DFT results

LaMg2PtSi in I4mm was studied in r²SCAN, where its D(E_F) equals 0.36 per eV per atom. Within LDA, CsK2I3 in P-3m1 is found to have an average volume per atom of 42.5 Å³ per atom. Within HSE06+BSE, silica in P6322 (-0.8% uniaxial strain along [11-20]) is found to have a binding energy of the lowest zero-momentum exciton of 1.389 eV, an optical reflectance for 589 nm light of 4.362 % and a real part of the complex refractive index at 589 nm of 1.528. In the lab, unstrained SiO2 (α-quartz, P3121) shows an exciton binding energy of 0.6 eV (single crystal, approximate, absorption edge minus first exciton peak) and a refractive index of 1.5442 (at 589.2 nm). Within AM05, AlSnS2 in R-3m is found to have an E_form of -0.70 eV atom⁻¹. Within r²SCAN, sodium cadmium phosphate in Pnma is found to have a splitting of the top two valence bands of 0.00 eV. Ca2PtGaO6 in P21/c was studied in r²SCAN, where its electric field gradient V_zz at Ca equals -2.36 ×10²¹ V/m², its calcium electric field gradient (EFG) asymmetry parameter equals 0.27, its magnitude of the Ca quadrupole coupling constant equals 2.33 MHz, its frequency of the uppermost Ca NQR line equals 0.495 MHz, its electric field gradient V_zz at Ga equals -1.12 ×10²¹ V/m² and its gallium electric field gradient (EFG) asymmetry parameter equals 0.51. Within r²SCAN+rVV10, Rb5KO3 in P2/m is found to have an n-type DOS effective mass of 0.37 m_e, a 300 K effective density of conduction-band states N_C of 5.7e+18 cm⁻³, an energy of the next conduction band above the lowest one of 0.80 eV, a hole mass of 5.2 m_e, a valence-band density-of-states effective mass of 6.1 m_e and a N_V (300 K) of 3.8e+20 cm⁻³. Within HSE06+SOC, Y3O3S in R-3 is found to have a relaxation-time-normalized electrical conductivity of the undoped crystal at 900 K of 0.0032 ×10¹⁸ per Ω m s. Within r²SCAN, Zr3B4 in Immm (remark: the magnetic order is undecided) is found to have a highest magnetic moment on any atom of 0.04 μ_B, a saturation magnetization of 0.03 T, a magnitude of the spin polarization at the Fermi level of 29 % and an energetic preference for ferromagnetism over the lowest-lying alternative ordering of 1 meV per magnetic atom. Ca2NiVO6 in P21/m was studied in r²SCAN+U, where its calculated band gap equals 0.00 eV. Within r²SCAN, CoNi8 in I4/mmm is found to have a shear modulus μ of 111 GPa, a tensile modulus of 285 GPa, a transverse contraction ratio of 0.29, a density of 9.27 g/cc, a bulk modulus B of 223 GPa and a universal elastic anisotropy (A_U) of 0.86. Within r²SCAN, MgZrCr in P4/nmm is found to have a magnitude of the Zr quadrupole coupling constant of 13.7 MHz, a frequency of the uppermost Zr NQR line of 4.12 MHz, an electric field gradient V_zz at Cr of -0.96 ×10²¹ V/m², a chromium electric field gradient (EFG) asymmetry parameter of 0.00, a magnitude of the Cr quadrupole coupling constant of 3.48 MHz and a frequency of the uppermost Cr NQR line of 1.74 MHz. Ba2LaWO6 in C2/m was studied in r²SCAN+U, where its magnitude of the La quadrupole coupling constant equals 32.4 MHz, its frequency of the uppermost La NQR line equals 6.51 MHz, its electric field gradient V_zz at W equals 7.68 ×10²¹ V/m² and its tungsten electric field gradient (EFG) asymmetry parameter equals 0.32. rhombohedral sulfur (at 1.5 GPa) was studied in rev-vdW-DF2, where its average volume per atom equals 20.8 Å³ per atom. In experiments on S (R-3) at ambient pressure, the volume is 23.56 Å³/atom (183 K, diffraction). RbPd2S3 in R-3m was studied in r²SCAN, where its average volume per atom equals 24.1 Å³ per atom. Within r²SCAN and HSE06, KNp(SO4)2 in P-1 is found to have a frequency of the strongest IR mode of 1146 cm-1, an infrared intensity I_IR of the strongest IR-active phonon of 2043 km/mol, a summed IR intensity ΣI_IR of 7728 km/mol and a highest polar longitudinal optical phonon frequency of 1256 cm-1. Y3Rh2PdSn3 in P-62m was studied in r²SCAN, where its Drude plasma frequency equals 3.5 eV, its r.m.s. band velocity at the Fermi level equals 0.51 ×10⁶ m/s, its Fermi-level density of states g(E_F) summed over spin equals 0.39 per eV per atom, its electron–phonon mass-enhancement parameter λ equals 0.31, its transport EPC parameter equals 0.39 and its phonon energy ħω where cumulative λ_tr(ω) reaches λ_tr/2 equals 12 meV. CdIn2GeAs4 in I-42m was studied in r²SCAN+rVV10, where its density equals 5.59 g/cc, its energy relative to the most stable decomposition products equals 6 meV atom⁻¹ and its cohesive energy of the solid equals 3.11 eV atom⁻¹. Within r²SCAN+U, Cu(VO)2(PO4)2 in P21/c is found to have an energy above hull (E_hull) of 0.0 meV atom⁻¹ and a density of 3.76 g/cc. A neutral Ga-on-Mn antisite defect (GaMn) in MnFeGa2 in P4/mmm (32-atom cell) was studied in PBEsol+DMFT, where its largest local d moment surviving at long times in the paramagnet equals 3.039 μ_B and its largest unscreened (instantaneous) d-shell local moment equals 3.300 μ_B. beta-rubidium oxalate was studied in r²SCAN, where its rms vibrational amplitude of rubidium along a single axis at T = 298 K equals 0.142 angstrom, its rms vibrational amplitude of carbon along a single axis at T = 298 K equals 0.119 angstrom and its rms vibrational amplitude of oxygen along a single axis at T = 298 K equals 0.156 angstrom. Within HSE06, S on O's site in C12H10Dy2O16 in P-1 (site 2i at 0.19 0.44 0.43) (remark: 4f levels left out) is found to have a (+/2+) thermodynamic transition level above the valence band edge of 0.28 eV, a (+/2+) thermodynamic transition level below the conduction band edge of 4.43 eV, a (0/+) thermodynamic transition level above the valence band edge of 0.87 eV, a (0/+) thermodynamic transition level below the conduction band edge of 3.84 eV, a (-/0) thermodynamic transition level above the valence band edge of 4.25 eV and a (-/0) thermodynamic transition level below the conduction band edge of 0.47 eV. Tl2Mn2Cl7 in C2/m was studied in r²SCAN+U+rVV10, where its nearest-neighbour bond length d(Mn–Cl) equals 2.31 angstrom and its nearest-neighbour bond length d(Tl–Cl) equals 3.05 angstrom. Ti4AlSb in C2/m was studied in r²SCAN, where its unit cell dimension a equals 9.530 angstrom, its lattice parameter b equals 3.710 angstrom, its c equals 6.207 angstrom, its density equals 5.437 g/cc, its average nearest-neighbor distance equals 2.821 angstrom and its β (conventional cell) equals 108.8 degrees. VPt8Zn2 in C2/m was studied in r²SCAN, where its average Bader charge of V equals 1.44 e, its average Bader charge of Pt equals -0.36 e and its average Bader charge of Zn equals 0.71 e. CdI2-type VCl2 in P-3m1 (at 600 K) was studied in r²SCAN+U+rVV10, where its lattice thermal conductivity equals 5.6 W/(m K), its k_L (no isotope scattering) equals 5.7 W/(m K), its lattice thermal conductivity including grain-boundary scattering (100 nm grains) equals 4.6 W/(m K), its thermal diffusivity α (lattice only) equals 3.0 mm²/s, its C_V per unit volume equals 1.88 MJ/(m³ K) and its anharmonic phonon line width in % of frequency (heat-capacity-weighted average) equals 2.0. ScNi6Zn6 in Immm was studied in r²SCAN, where its unscreened plasma energy of the conduction electrons equals 4.09 eV, its lowest of the three principal unscreened plasma energies equals 2.98 eV, its lowest plasmon excitation energy equals 13.61 eV, its plasmonic FOM (−Re ε/Im ε) at 633 nm equals 0.62, its solar-weighted absorptance of an optically thick sample equals 33 % and its visible light transmission (VLT) through a 10 nm film equals 29 %. Ta2PdS5 in C2/m was studied in r²SCAN, where its stiffness coefficient c46 equals -0.4 GPa. C5H5NO3S in P21/c (at 4 GPa) was studied in LDA (remark: doubtful), where its direction-averaged hole mass m_h (harmonic mean) equals 6.316 m_e. Sr3CaPtO6 in R-3c was studied in r²SCAN, where its c_V(298 K) equals 0.382 J g⁻¹ K⁻¹. Ca7V3N9 in P21/m was studied in r²SCAN, where its nearest-neighbour bond length d(V–N) equals 1.76 angstrom and its nearest-neighbour bond length d(Ca–N) equals 2.32 angstrom. Within r²SCAN with HSE06 band edges, Bi vacancy in RbBiCr4O14 in P21/c (in equilibrium with the phases into which the crystal would decompose) is found to have a ΔE_f(q = +3) with the Fermi energy at the VBM of 0.99 eV, a ΔE_f(q = +2) with the Fermi energy at the VBM of 1.86 eV, a ΔE_f(q = +1) with the Fermi energy at the VBM of 2.41 eV, a ΔE_f(q = 0) with the Fermi energy at the VBM of 4.01 eV, a ΔE_f(q = -1) with the Fermi energy at the VBM of 5.39 eV and a ΔE_f(q = -3) with the Fermi energy at the VBM of 8.56 eV.